{"compound": "amorphous HfSiO4", "system": "Y on Hf's site", "method": "HSE06", "remark": "this method failed its lab check; a learned potential made the glass; the carrier often lies away from the defect", "σ of ε(0/-1) − E_VBM over sites [eV]": 0.27}
{"compound": "Y3BS2", "space_group": "Fddd, #70", "method": "r2SCAN", "intensity reflection coefficient at 450 nm [%]": 26, "intensity reflection coefficient at 550 nm [%]": 27, "intensity reflection coefficient at 633 nm [%]": 34, "intensity reflection coefficient at 650 nm [%]": 35}
{"compound": "anti-Ruddlesden-Popper Ba4Sb2O", "space_group": "I4/mmm, #139", "method": "r2SCAN+rVV10", "C11 [GPa]": 78.9, "C12 [GPa]": 21.9, "C13 [GPa]": 22.4, "C33 [GPa]": 66.5, "C44 [GPa]": 19.7, "C66 [GPa]": 26.1}
{"compound": "barium tin nitride (Ba9Sn3N2)", "space_group": "P-3m1, #164", "method": "r2SCAN", "ħω_p [eV]": 0.80, "rms electron group velocity at EF [×10⁵ m/s]": 2.53, "product of resistivity and mean free path [×10⁻¹⁶ Ω m²]": 243, "ħω_p,min [eV]": 0.79, "ωp,max [eV]": 0.82, "resistivity–mean free path product along the best axis [×10⁻¹⁶ Ω m²]": 240}
{"compound": "KLiMoO4·H2O", "space_group": "Pbca", "method": "r2SCAN", "O–H nearest-neighbor distance [Å]": 0.98, "Mo–O nearest-neighbor distance [Å]": 1.74, "Li–O nearest-neighbor distance [Å]": 1.90, "K–O nearest-neighbor distance [Å]": 2.78}
{"compound": "lanthanum yttrium oxide (La3YO6)", "space_group": "R-3, #148", "method": "r2SCAN", "shear modulus [GPa]": 45.8, "elastic modulus (E) [GPa]": 122, "Poisson ratio": 0.34, "theoretical density [g/cm³]": 5.71, "K [GPa]": 124, "universal anisotropy index A^U": 0.32}
{"compound": "BaSn(OH)6", "space_group": "P21/c", "method": "r2SCAN", "Vzz at the Ba nucleus [×10²¹ V/m²]": 8.71, "Ba-site field-gradient asymmetry parameter": 0.11, "magnitude of e²qQ/h at the Ba site [MHz]": 49.7, "maximum barium nuclear quadrupole resonance (NQR) frequency [MHz]": 24.9}
{"compound": "nickel silicide (Ni7Si)", "space_group": "Fm-3m, #225", "method": "r2SCAN", "remark": "without LO-TO splitting", "highest Γ-point phonon frequency [cm^-1]": 335}
{"compound": "Zr3VFe4 intermetallic", "space_group": "P4/mmm, #123", "method": "r2SCAN", "Re εr at 633 nm wavelength": 1.4, "imaginary permittivity ε″ at 633 nm": 20}
{"compound": "cubic Sc2O3", "system": "holes", "method": "HSE06 with spin–orbit coupling", "thermoelectric power at 600 K and a carrier density of 1e+18 cm⁻³ [μV/K]": 799, "thermoelectric power at 600 K and a carrier density of 1e+19 cm⁻³ [μV/K]": 600, "thermoelectric power at 600 K and a carrier density of 1e+20 cm⁻³ [μV/K]": 402, "thermoelectric power at 600 K and a carrier density of 1e+21 cm⁻³ [μV/K]": 201}
{"compound": "Rb3LaSc2Se6", "space_group": "C2/m", "method": "r2SCAN+rVV10 shifted to the HSE06 gap", "n(0)": 2.33, "high-frequency dielectric constant ε∞": 5.44, "index of refraction at 589 nm": 2.52, "static electronic birefringence": 0.136, "birefringence (λ = 589 nm)": 0.201, "Abbe coefficient": 8.5}
{"compound": "KH2N", "space_group": "P21/m, #11", "method": "optB88-vdW", "E_form [eV atom⁻¹]": -0.44, "measured": "formation enthalpy -129 kJ/mol (298 K)"}
{"compound": "stibnite Sb2S3", "system": "Sn replacing Sb, site 4c at 0.35 0.25 0.97, in the growth that favours it most", "method": "r2SCAN+rVV10 with HSE06 band edges", "remark": "further charges may be stable", "ΔHf (EF = E_VBM + Eg/2) [eV]": 0.33}
{"compound": "indium tin chloride (In2Sn3Cl8)", "space_group": "C2/m, #12", "method": "r2SCAN+rVV10", "Vzz at the In nucleus [×10²¹ V/m²]": -2.92, "In-site field-gradient asymmetry parameter": 0.10, "magnitude of e²qQ/h at the In site [MHz]": 54.4, "maximum indium nuclear quadrupole resonance (NQR) frequency [MHz]": 9.06}
{"compound": "VCrFeSi", "space_group": "F-43m", "method": "r2SCAN with spin–orbit coupling", "V orbital moment for magnetization along the a axis [μ_B]": -0.007, "Cr orbital moment for magnetization along the a axis [μ_B]": 0.012, "Fe orbital moment for magnetization along the a axis [μ_B]": 0.020}
{"compound": "BeGeN2", "space_group": "Pna21, #33", "method": "r2SCAN", "theoretical electronic band gap [eV]": 3.94, "measured": "BeGeN2 (Pmc21): band gap 4.9 eV (powder, diffuse reflectance)"}
{"compound": "amorphous Zn36Mg27Sn22In15 oxide", "method": "r2SCAN+rVV10", "remark": "a learned potential made the glass; this method failed its lab check; its conductivities tend to be low", "Allen–Feldman thermal conductivity κAF at 300 K [W/(m K)]": 0.824, "thermal diffusivity α at 300 K [mm²/s]": 0.313}
{"compound": "Rb2C3O3N3H", "space_group": "Cmcm, #63", "method": "r2SCAN", "conduction-band density-of-states effective mass [m₀]": 7.2, "effective density of states for electrons at T = 300 K [cm^-3]": 4.9e+20, "CB1–CB2 separation [eV]": 0.05, "effective mass (holes) [m₀]": 9.4, "hole DOS effective mass [m₀]": 13, "effective valence band density of states (300 K) [cm^-3]": 1.1e+21}
{"compound": "CoTeO4", "space_group": "P21/c", "system": "at 300 K", "method": "r2SCAN+U", "κ_lat (a axis) [W/(m K)]": 13, "lattice thermal conductivity κl in the b direction [W/(m K)]": 15, "κL along c [W/(m K)]": 20}
{"compound": "barium bismuth oxide (Ba5Bi3O)", "space_group": "I4/mcm, #140", "method": "r2SCAN+rVV10", "maximum local magnetic moment [μ_B]": 0.22, "saturation magnetization [T]": 0.00, "energy advantage of parallel spin alignment over the best alternative arrangement [meV per magnetic atom]": -7}
{"compound": "Zr2Hf2CN3", "space_group": "R-3m, #166", "method": "r2SCAN", "theoretical density [g/cm³]": 10.21, "formation energy with respect to competing phases [meV atom⁻¹]": 16, "cohesive energy [eV atom⁻¹]": 7.51, "electronic density of states at the Fermi level N(EF) [per eV per atom]": 0.27}
{"compound": "hafnium zirconium oxide (HfZrO4)", "space_group": "Pc, #7", "system": "Y–Al defect pair (Y(Zr)–Al(Hf)), an ordered alloy", "method": "HSE06", "remark": "shallow levels aren't counted", "lowest stable net charge [e]": -2}
{"compound": "CsBa2SnS4Cl", "space_group": "I4/mcm", "method": "r2SCAN+rVV10", "volume [Å³/atom]": 29.9, "measured": "CsBa2SnS4Cl (P21/c): volume 30.44 Å³/atom (153 K, diffraction)"}
{"compound": "Sr2AuAl4Si3", "space_group": "P-4m2", "method": "r2SCAN", "Vzz at the Sr nucleus [×10²¹ V/m²]": 1.90, "Sr-site field-gradient asymmetry parameter": 0.46, "magnitude of e²qQ/h at the Sr site [MHz]": 14.0, "maximum strontium nuclear quadrupole resonance (NQR) frequency [MHz]": 2.30}
{"compound": "CoNi5 intermetallic", "space_group": "Cmmm, #65", "method": "EAM (force field)", "K0 [GPa]": 152}
{"compound": "cesium thallium lanthanum bromide (CsTl2LaBr6)", "space_group": "R3, #146", "method": "r2SCAN+rVV10", "VB1–VB2 splitting [eV]": 0.50}
{"compound": "NiBiSb", "space_group": "Pmn21", "method": "r2SCAN", "intensity reflection coefficient at 450 nm [%]": 64, "intensity reflection coefficient at 550 nm [%]": 64, "intensity reflection coefficient at 633 nm [%]": 64, "intensity reflection coefficient at 650 nm [%]": 64}
{"compound": "Ti3MoIr2 intermetallic", "space_group": "P4/mmm, #123", "method": "r2SCAN", "Im ε_inter at ħω = 3 eV": 19, "Im ε_inter at ħω = 5 eV": 15}
{"compound": "melt-quenched amorphous (HfO2)0.63(La2O3)0.267(Ta2O5)0.103", "method": "r2SCAN+rVV10", "remark": "a learned potential made the glass", "average Born dynamical charge of hafnium [e]": 4.83, "average Born dynamical charge of lanthanum [e]": 4.27, "average Born dynamical charge of oxygen [e]": -2.52, "average Born dynamical charge of tantalum [e]": 5.64}
{"compound": "SnHgAg2S3Se", "space_group": "Cm, #8", "system": "-2% uniaxial strain along [010]", "method": "PBEsol", "lowest optical phonon frequency at Γ (imaginary shown as negative) [cm^-1]": 24.14}
{"compound": "PbZn3Se2Te2", "space_group": "R3m", "method": "PET-OMat-S (machine-learned potential)", "volume [Å³/atom]": 29.8}
{"compound": "Sc12Co6Ag intermetallic", "space_group": "Im-3, #204", "method": "r2SCAN", "ħω_p [eV]": 1.67, "rms electron group velocity at EF [×10⁵ m/s]": 1.63, "product of resistivity and mean free path [×10⁻¹⁶ Ω m²]": 34.8, "spin polarization of the current [%]": -9}